We ran HSE06 on KBeTiTe₃ (potassium beryllium titanium telluride) (P2₁/m) and found that its calculated band gap is 0.8 eV. When RbCeScCl₆ (rubidium cerium scandium chloride) (C2/c) is calculated with HSE06, the calculated band gap is 1.4 eV. When K2N3 (Fdd2) is calculated with HSE06, the calculated band gap is 0.0 eV. We ran r2SCAN on CaPdGa (Pnma) and found that its calculated band gap is 0.0 eV. When chalcopyrite MgGeAs₂ is calculated with HSE06, the calculated band gap is 1.6 eV. We ran HSE06 on CsPbIBr₂ (Pnma) and found that its calculated band gap is 3.4 eV. We ran DD-RSH-CAM+SOC on Ga₂Al₅P₇ (gallium aluminum phosphide) (R3m) and found that its calculated band gap is 2.2 eV. When Cs₂Ce₂SnS₆ (cesium cerium tin sulfide) (C2/m) is calculated with HSE06, the calculated band gap is 1.2 eV. When a (010)-oriented surface of Hf₂S₃ (hafnium sulfide) (C2/m) (10.6 Å thick film) is calculated with HSE03, the calculated band gap is 0.0 eV. We ran OFR2 on the Rh-Al compound RhAl₃ (P6₃/mmc) and found that its calculated band gap is 0.0 eV. We ran r2SCAN on Mo₉HgB₉ (molybdenum mercury boride) (Imma) and found that its calculated band gap is 0.0 eV. We ran r2SCAN+rVV10 on C7H7Br2N (P21/c) and found that its calculated band gap is 3.6 eV. When NaVO2 (P2/c) is calculated with WC, the calculated band gap is 0.0 eV. We ran HSE06 on BiMnIn₂S₆ (bismuth manganese indium sulfide) (P-1) and found that its calculated band gap is 0.7 eV. When HfMoCl₈ (hafnium molybdenum chloride) (P2) is calculated with r2SCAN+U+rVV10, the calculated band gap is 1.3 eV. When the Ag-Au-Cu compound Ag₇Au₂Cu (Pm) is calculated with HSE06, the calculated band gap is 0.0 eV. We ran HISS on Ti₂VSi₂ (titanium vanadium silicide) (P4/mbm) (+0.5% uniaxial deformation along [110]) and found that its calculated band gap is 0.0 eV. When BaCaCdSb₂ (barium calcium cadmium antimonide) (Cmc2₁) is calculated with GW (G0W0@r2SCAN), the calculated band gap is 1.1 eV. When K2Mn3Te4 (Ibam) is calculated with HSE06, the calculated band gap is 2.6 eV. Experimentally, Na2ZnGe2Se6 (tetragonal) has a band gap of 2.36 eV. We ran HSE06 on Na₂ZnGe₂Se₆ (I4/mcm) (r2SCAN+rVV10 optimized structure) and found that its calculated band gap is 2.2 eV. When BeInAlSe₄ (beryllium indium aluminum selenide) (I-4) is calculated with PBEsol, the calculated band gap is 1.5 eV. In the lab, unstrained MgSiP2 (chalcopyrite, I-42d) shows a band gap of 2.34 eV (UV-vis-NIR transmittance). We ran mTASK on chalcopyrite MgSiP₂ (I-42d) (-2.25% strain along [001], no Poisson relaxation) and found that its calculated band gap is 2.3 eV. We ran r2SCAN on In2S (R-3m) and found that its calculated band gap is 0.0 eV. We ran HSE06 on ordered Cd₀.₇₅Hg₀.₂₅Se₀.₂₅Te₀.₇₅ (Pmm2) and found that its calculated band gap is 1.0 eV.